Computed values

Calculations on the actinium technetium oxide Ac6TcO12 (R-3) with r2SCAN yield a hole mass (in the ab plane) of 4.4 m_e and a hole mass (along c) of 6.1 m_e.

When unstrained SrV2O6 (Pnma) is measured, the volume is 12.49 Å³/atom (diffraction). Calculations on the strontium vanadium oxide SrV2O6 (C2/m) ((010)-plane biaxial strain: +2.4%) with r2SCAN yield a volume of 13.7 Å³/atom.

Calculations on the nickel gallium fluoride NiGaF6 (R-3) with HSE06 yield a magnetic moment of 0.12 μB/atom.

Calculations on intermetallic TiRhPdSn (I-4m2) with r2SCAN yield a site moments (Ti) of 0.38 μB, a site moments (Rh) of 0.25 μB, a site moments (Pd) of 0.17 μB and a site moments (Sn) of 0.03 μB.

With r2SCAN, we obtain for Ga2Al3O8 (C2/m) (-2% biaxial strain in the (010) plane) (remark: without LO-TO splitting) a highest zone-center phonon of 813 cm-1.

Calculations on the palladium vanadium selenide PdVSe4 (Cm) with r²SCAN+rVV10 yield a bulk modulus of 38 GPa.

Calculations on the (100) intermetallic Nb2Au surface (P4/nmm) (5.0 Å thick layer) with r2SCAN yield a work function of 3.81 eV.

With r²SCAN+U, we obtain for the lead nickel oxide PbNi37O38 (R-3) a density of 6.97 g/cm³ and an energy above competing phases of 41 meV/atom.

With r2SCAN, we obtain for the barium rhodium iridium germanide BaRhIrGe2 (I-4m2) a mean interband ε2 from 800 to 2500 nm of 20.

Calculations on intermetallic Mg2AgZn3 (Fmmm) with r2SCAN yield a field gradient Vzz (Ag) of 6.85 ×10²¹ V/m² and a field gradient's asymmetry (Ag) of 0.14.

With r2SCAN, we obtain for Sc3Au4Al7 (C2/m) a formation energy of -0.66 eV/atom.

With r²SCAN+rVV10, we obtain for LaNi2(110) deposited on trigonal GeO2(10-11) a shortest distance across of 2.26 Å and an interface dipole of -1.41 eV.